First-principles data

compound, space group, system, theory, remark, result, measured
Cs2ThCl4F2, C2/m, -, HSE06, -, calculated electronic band gap 6.49 eV, -
RbVO2(IO3)2, P-1, -, r²SCAN, -, stiffness matrix element C44 14.2 GPa; stiffness matrix element C55 15.3 GPa; stiffness matrix element C66 16.1 GPa; stiffness matrix element C14 -3.2 GPa; stiffness matrix element C15 -0.7 GPa; stiffness matrix element C16 1.2 GPa, -
orthorhombic ditungsten carbide (010) on a hexagonal tantalum diboride (0001) substrate, -, -, r2SCAN+rVV10, -, work of separation per unit area 5.65 J m-2; shortest nearest-neighbour distance across the interface 2.14 angstrom; ΔΦ (W2C relative to TaB2) -0.14 eV, -
BaGeTeO6, "P-6c2, hexagonal", -, r²SCAN, -, heat of formation -1.98 eV per atom, -
Li3Sc3TiS8, R-3m, -, r²SCAN, -, shortest Ti–S bond length 2.46 angstrom; shortest Sc–S bond length 2.57 angstrom; shortest Li–S bond length 2.63 angstrom, -
"Fm-3m Co(111) on P63/mmc MoTe2(0001), fit 2", -, -, r2SCAN+rVV10, this method failed a lab check: work of separation, work of separation per unit area 1.20 J m-2, -
Ca2Ni3N2 (calcium nickel nitride), "Cmce, orthorhombic", -, r²SCAN, -, magnetization M 0.00 μ_B/atom, -
intermetallic TaIr2, "I4_1/amd, tetragonal", -, r²SCAN, "metallic, and in good metals electrons carry most of the heat", ratio of bulk to shear moduli (K/G) 2.19; longitudinal wave speed cL 5.03 km/s; transverse speed of sound 2.68 km/s; mean sound velocity vm 3.00 km/s; θD 360 K; minimum phonon thermal conductivity 0.94 W/m-K, -
intermetallic Sr2NiPt5Ga8, "I4/mmm, tetragonal", near pair, r²SCAN, -, pair interaction energy (negative = attractive) 0.214 eV, -
Li2Sn(OH)6·2H2O, "P2_1/c, monoclinic", -, r2SCAN+rVV10, -, F_vib(50 K) 188 meV per atom; F_vib(100 K) 187 meV per atom; F_vib(200 K) 182 meV per atom; F_vib(298 K) 173 meV per atom; F_vib(600 K) 122 meV per atom; F_vib(1000 K) 12 meV per atom, -
Zr2Si, I4/mcm, -, PBEsol, -, average volume per atom 18.9 Å³/atom, volume = 19.29 Å³/atom (diffraction)
"Si0.59375Ge0.3125Sn0.09375/germanium heterojunction, (110) orientation, at the in-plane lattice constant of Si0.25Ge0.75", -, -, HSE06 + SOC, -, conduction band offset Ec(Ge) − Ec(Si0.59375Ge0.3125Sn0.09375) 0.189 eV; valence band offset Ev(Si0.59375Ge0.3125Sn0.09375) − Ev(Ge) -0.404 eV; calculated band gap of Si0.59375Ge0.3125Sn0.09375 0.861 eV; calculated band gap of Ge 0.646 eV, -
a-Al0.7Si0.3OxNy (N/(N+O) = 0.25), -, -, r2SCAN+rVV10, a learned potential made the glass, material density 2.99 g/cm^3, -
Sr3Mn2TaO9 (strontium manganese tantalum oxide), "P-3m1, trigonal", -, r2SCAN+U, -, bulk elastic modulus 175 GPa, -
Ga2GeTe, "I-42d, tetragonal", "Te self-interstitial, growth conditions most conducive to defect formation", r2SCAN+rVV10 with HSE06 band edges, further charges may be stable, formation energy with the Fermi level at midgap 3.17 eV, -
Tb2OSeF2, "P6_3/m, hexagonal", -, r²SCAN, -, highest lattice vibrational frequency 546 cm^-1; phonon band center 239 cm^-1; Debye temperature from the first moment of the phonon density of states 458 K; largest frequency gap in the phonon band structure 10 cm^-1; energy of zero-point lattice vibrations 44.4 meV per atom; specific heat at constant volume at 298 K 0.291 J/(g K), -